We ran r2SCAN + SOC on holes in Ca6TiO8 in Fm-3m and found that its Seebeck coefficient at 600 K (doping 1e+18 per cm³) is 823 μV/K, its Seebeck coefficient at 600 K (doping 1e+19 per cm³) is 625 μV/K, its Seebeck coefficient at 600 K (doping 1e+20 per cm³) is 427 μV/K and its Seebeck coefficient at 600 K (doping 1e+21 per cm³) is 234 μV/K.
We ran r2SCAN shifted to the HSE06 gap on Ba2ThRuO6 in C2/m and found that its calculated onset above band gap is 0.10 eV, its onset of direct absorption at 10 per μm is 3.35 eV, its direct absorption at 589 nm is 3.6 per μm and its efficiency of an ideal solar cell 0.5 μm thick by direct absorption is 18.5 %.
When Si-site Al in moissanite-6H (SiC) (site 2a at 0 0 0) is calculated with HSE (remark: further charges may be stable), the zero phonon line (electron capture at charge 0) is 2.49 eV, the relaxation energy (electron capture at charge 0) is 0.32 eV, the mean phonon energy (electron capture at charge 0) is 87 meV, the lower bound on the Huang Rhys factor (electron capture at charge 0) is 3.7, the classical barrier to nonradiative capture (electron capture at charge 0) is 3.64 eV and the emission peak if radiative (electron capture at charge 0) is 2.17 eV.
When Y2Cu2Ag intermetallic in P4/mbm is calculated with r²SCAN, the mean Bader charge (Y) is 1.62 e, the mean Bader charge (Cu) is -1.13 e and the mean Bader charge (Ag) is -0.98 e.
We ran HSE06 + SOC on the AlPSb (Sb fraction 0.875)–GaSb heterointerface, pseudomorphic on InAs(001) and found that its electron barrier from the first layer into the second is -0.277 eV, its hole barrier from the first layer into the second is -0.531 eV, its calculated first layer's gap is 1.419 eV and its calculated second layer's gap is 0.610 eV.
We ran r²SCAN on Mg4RhIrSi2 (magnesium rhodium iridium silicide) in P-6m2 (remark: metallic, and in good metals electrons carry most of the heat) and found that its bulk over shear modulus is 1.52, its longitudinal sound speed is 6.03 km/s, its transverse sound speed is 3.57 km/s, its mean sound speed is 3.96 km/s, its Debye temperature is 461 K and its minimum lattice thermal conductivity is 1.1 W/(m K).
When TiNi intermetallic in Pnma is calculated with r²SCAN, the volume is 13.4 Å³ per atom. Experiment gives TiNi (P21/m) a volume of 13.70 Å³/atom (diffraction).
When Pt7Mg intermetallic in Fm-3m is calculated with PET-OMat-S (machine-learned potential), the energy of formation is -0.33 eV per atom. Experiment gives it a formation enthalpy of -211.2 kJ/mol (powder, 298 K, solution calorimetry in liquid tin).
When SrIn2Ge2O8 in P-3 is calculated with HSE06+BSE, the binding energy of the lowest direct exciton is 0.856 eV, the energy of the lowest bright exciton is 3.220 eV and the refractive index at 589 nm with excitons is 1.849.
When MoPd3 intermetallic in Pmmn is calculated with r²SCAN, the reflectance (450 nm) is 67 %, the reflectance (550 nm) is 66 %, the reflectance (633 nm) is 64 % and the reflectance (650 nm) is 63 %.
When Ti3GeC2 in P63/mmc is calculated with isotropic Eliashberg theory in r2SCAN, the superconducting temperature by isotropic Eliashberg theory in r2SCAN, with any correction for spin-orbit coupling is 0.0 K.
When Gd5Y11O24 (gadolinium yttrium oxide) in P1 is calculated with r²SCAN, the calculated least direct gap is 4.36 eV.
When MgScAlO4 in Imma is calculated with r²SCAN, the hole mass (along a) is 0.88 m_e, the hole mass (along c) is 3.3 m_e and the hole mass (along b) is 19 m_e.
We ran r²SCAN on LaY12Co6 intermetallic in Im-3 and found that its calculated band gap is 0.00 eV.
We ran r2SCAN + SOC on electrons as charge carriers in SrCaSn intermetallic in Pnma (remark: The undoped crystal's own electrons and holes change the coefficient by 10 μV/K or more up to 10¹⁸ per cm³ at 600 K and up to 10¹⁹ at 900 K, and the second set's often at heavier doping and lower temperature too. Those values hang on the gap, and on giving electrons and holes the same relaxation time. r2SCAN usually makes a gap too narrow. HSE06 gives these bands a gap of 0.64 eV) and found that its Seebeck coefficient at 300 K (doping 1e+18 per cm³) is -366 μV/K, its Seebeck coefficient at 300 K (doping 1e+19 per cm³) is -179 μV/K, its Seebeck coefficient at 300 K (doping 1e+20 per cm³) is -76 μV/K and its Seebeck coefficient at 300 K (doping 1e+21 per cm³) is -41 μV/K.
When K2Li2PtO4 (potassium lithium platinum oxide) in C2/m (+1% uniaxial strain along [001]) is calculated with DSH, the calculated band gap is 4.83 eV.